Computed values

According to DFT-r2SCAN, the (01-12) surface of 3R-AgNiO2 (R-3m) (ending in O over AgNi) has a local magnetic moment of the topmost Ni atoms of 0.85 μB.
At the DFT-HSE06 level, the complex formed by Cd at the Ga position and N at the P position in cubic GaP shows a binding energy for Fermi level at the valence band maximum (energy released on pairing) of 0.45 eV, a binding energy for Fermi level in the middle of the gap (energy released on pairing) of 0.45 eV, a binding energy for Fermi level at the conduction band minimum (energy released on pairing) of 0.45 eV and a binding energy for neutral pair from neutral constituents (energy released on pairing) of 0.45 eV.
According to r²SCAN+U, TiV2O7 (P-1, No. 2) has an atomic volume of 18 Å³ per atom.
At the DFT-HSE06 level, F at the S position in InSb2S4Cl (C2/m, No. 12) (site 4i at 0.29 0 0.65) shows a (+/-) CTL above the VBM of 2.00 eV and a (+/-) CTL below the CBM of 0.20 eV.
At the DFT-HSE06 level, As2TeSe2 (R-3m, No. 166) shows a high-frequency dielectric constant of 34.2, a n of 5.85, a birefringence of 2.084, a sub-bandgap reflectance of 0.501 and an αe of 27.0 Å³ per formula unit.
According to DFT-r2SCAN, VGaAl2 (I-4m2, No. 119) has an absorptive part of the interband relative permittivity at 3 eV of 21 and an absorptive part of the interband relative permittivity at 5 eV of 23.
At the DFT-HSE06 level, WO3 (P4/nmm, No. 129) shows a theoretical Eg (direct) of 1.74 eV, a bandgap calculated with spin–orbit coupling (SOC) of 1.70 eV and a theoretical minimum vertical band gap in the presence of SOC of 1.70 eV. In experiments on WO3 (P21/c), the smallest direct gap is 3.5 eV (direct optical gap, photoelectrochemical) and the band gap is 2.7 eV.
According to r²SCAN+rVV10, In(110) grown on Hf5Te4(110) has a work of separation W_sep of 0.976 J/m², a shortest distance across the interface of 3.01 angstrom and a contact potential difference (CPD) of 0.637 eV.
At the r²SCAN+U level, Ba3PuZr2O9 (P-3m1, No. 164) shows an energy above the convex hull of 18 meV atom⁻¹ and a theoretical density of 6.96 g/cm3.
At the DFT-HSE06 level, Cd5STe4 (R3m) (-1.6% uniaxial strain along [1-100]) shows a lowest zone-center optical phonon frequency (negative if imaginary) of 22.08 1/cm.
According to r²SCAN+rVV10, BaCaBiBr (R-3m, No. 166) has a minimum calcium–bismuth bond distance d_min of 3.19 angstrom and a minimum barium–bromine bond distance d_min of 3.26 angstrom.
At the DFT-r2SCAN level, Li2CuNi7TiO11 (P1, No. 1) shows a formation energy per atom of -1.6 eV per atom.
According to r²SCAN+SOC, Bi2O2(SO3) (P1, No. 1) has an intrinsic S(900 K) along the σ_max axis of 183 uV/K, a Seebeck coefficient α without doping (second most conductive axis, T = 900 K) of -290 uV/K and an intrinsic Seebeck coefficient along the least conductive principal axis at 900 K of -301 uV/K.
At the DFT-r2SCAN level, Fr2Cu3ZrF12 (R-3m, No. 166) shows an average electron effective mass of 3.50 m0.
According to r²SCAN+U, AlV2O4 (I41/amd, No. 141) has an EFG asymmetry parameter η at the Al site of 0.00, a zz component of the V electric-field-gradient tensor in its principal axis system of -4.39 ×10²¹ V/m² and an EFG asymmetry parameter η at the V site of 0.61.
At the r²SCAN+rVV10 level, AgCd2AlTe4 (I-42m, No. 121) shows an a-axis lattice thermal conductivity at room temperature (r2SCAN, phonon BTE) of 2.11 W/m-K, a κ_lat,b (300 K, BTE, r2SCAN) of 2.11 W/m-K, a c-axis lattice thermal conductivity at room temperature from the Boltzmann transport equation with r2SCAN of 2.11 W/m-K, a phonon mean free path at 50% cumulative lattice thermal conductivity at room temperature (BTE, r2SCAN) of 96.8 nm, a direction-averaged phonon thermal conductivity of the isotopically pure crystal at room temperature from the Boltzmann transport equation with r2SCAN of 2.12 W/m-K and a four-phonon scattering rate of heat-carrying phonons normalized to their total rate at room temperature (Boltzmann equation, r2SCAN functional) of 28.0 %.
At the RPBE level, cubic perovskite KCoF3 shows a local spin moment on Co of 2.54 μB. Measurements on KCoF3 (Pm-3m) find an ordered moment of 3.33 μB (powder, for Co, neutron diffraction).
At the DFT-r2SCAN level, Ba2PtSn6 (P-3m1, No. 164) shows an elastic modulus c11 of 48.8 GPa, an elastic modulus c12 of 13.4 GPa, an elastic modulus c13 of 25.5 GPa, an elastic modulus c33 of 92.9 GPa, an elastic modulus c44 of 25.3 GPa and an elastic modulus c14 of 0.0 GPa.
At the DFT-r2SCAN level, Y2ZnS4 (Pnma, No. 62) shows an αe of 1.76, a binding energy of the electron polaron of 71 meV, a polaron effective mass m*p (electron) of 0.98 m0, an αh of 1.74, a hole polaron binding energy of 70 meV and a hole polaron effective mass of 1.0 m0.
According to GW (G0W0@r²SCAN), ordered Cd0.25Zn0.75Te (R3m, No. 160) has a theoretical lowest direct bandgap of 2.154 eV.
At the DFT-r2SCAN level, Sr3Cu2Sc2O5Se2 (I4/mmm, No. 139) (remark: has imaginary modes) shows a phonon ω_min (imaginary modes negative) of -66 1/cm, an upper limit of the phonon spectrum of 812 1/cm and a highest zone-centre LO frequency of 812 1/cm.
According to DFT-r2SCAN, K2LiAlH6 (R-3m, No. 166) has a shear elastic modulus of 24 GPa and an E-modulus of 57 GPa.
At the DFT-r2SCAN level, WFe4Ni (F-43m, No. 216) shows an absorption cross section per unit volume of a small sphere in water from 400 to 700 nm of 11 μm²/μm³ and an absorption cross section per unit volume of a small sphere in water from 700 to 1350 nm of 3.4 μm²/μm³.
At the r²SCAN+U level, NiFe2(PO4)2 (P21, No. 4) shows a per-atom electron population of the occupied Ni(3d) states of 8.2, a barycentre of the filled part of the Ni 3d band referenced to the valence band edge Ev of -3.87 eV, a per-atom electron population of the occupied Fe(3d) states of 6.2, a barycentre of the filled part of the Fe 3d band referenced to the valence band edge Ev of -3.29 eV, a per-atom electron population of the occupied P(3p) states of 1.0 and a barycentre of the filled part of the P 3p band referenced to the valence band edge Ev of -6.94 eV.